| Formula | Space group | Theory | Result | measured |
|---|---|---|---|---|
| beta-indium monoselenide | - | r2SCAN+rVV10, averaged at 300 K | avg. mh* 0.32 m_0 | InSe (gamma-rhombohedral, R3m): hole mass 0.17 m_e (along c, quoted measured value from earlier work) |
| NaSi2N3 | Cmc21 | a calculation of effective masses (r2SCAN on HSE06's structure, without spin-orbit coupling) | avg. mh* 1.82 m_0; electron density-of-states effective mass 0.41 m_0; electron effective mass in the lightest direction 0.40 m_0; largest principal value of the conduction-band effective mass tensor 0.44 m_0; splitting between the lowest and next conduction bands at the conduction band minimum 0.77 eV; valence-band DOS effective mass 3.38 m_0 | - |
| monoclinic Cd₅Te₄Cl₂ | #5 | r2SCAN+rVV10, averaged at 300 K | avg. mh* 0.77 m_0 | - |
| Li3CuCl4 | Pm-3m | r2SCAN+rVV10, averaged at 300 K | avg. mh* 1.04 m_0 | - |
| SrTiTeO6 | P312 | r2SCAN+rVV10, averaged at 300 K | avg. mh* 6.42 m_0 | - |
| rhombohedral barium iron tantalate (Ba₂FeTaO₆) | #166 | r2SCAN, averaged at 300 K | avg. mh* 1.83 m_0 | - |
| orthorhombic boron thiophosphate (BPS₄) | #23 | r2SCAN, averaged at 300 K | avg. mh* 1.90 m_0 | - |
| hexagonal barium titanium sulfide (BaTiS₃) | #186 | r2SCAN+rVV10, averaged at 300 K | avg. mh* 0.72 m_0 | - |
| CaSi2H4I2 | P3m1 | r2SCAN, averaged at 300 K | avg. mh* 0.55 m_0 | - |
| half-Heusler ScPtSb | #216 | r2SCAN+rVV10, averaged at 300 K | avg. mh* 0.35 m_0 | - |
| monoclinic Rb₂Zr₂O₅ | #12 | r2SCAN, averaged at 300 K | avg. mh* 3.60 m_0 | - |
| tetragonal magnesium indium sulfide (MgIn₂S₄) | #82 | r2SCAN, averaged at 300 K | avg. mh* 1.53 m_0 | - |
| SrZnSi2O6 | C2/c | r2SCAN, averaged at 300 K | avg. mh* 5.07 m_0 | - |
| hexagonal YCuTe₂ | #186 | r2SCAN+rVV10, averaged at 300 K | avg. mh* 0.48 m_0 | - |
| orthorhombic MgS₂ | #58 | r2SCAN+rVV10, averaged at 300 K | avg. mh* 1.01 m_0 | - |
| tetragonal Na₂CaTa₂O₇ | #139 | a calculation of effective masses (r2SCAN on HSE06's structure, without spin-orbit coupling) | avg. mh* 3.57 m_0; electron density-of-states effective mass 1.18 m_0; electron effective mass in the lightest direction 0.31 m_0; splitting between the lowest and next conduction bands at the conduction band minimum 0.13 eV; valence-band DOS effective mass 5.63 m_0; effective hole mass mh* along the direction of smallest mass 2.65 m_0 | - |